{"formula": "Mn3AgAs3H2O12 (C2/c, 84 atoms per cell, diffraction)", "source": "measured", "cell volume [Å³]": 994.8}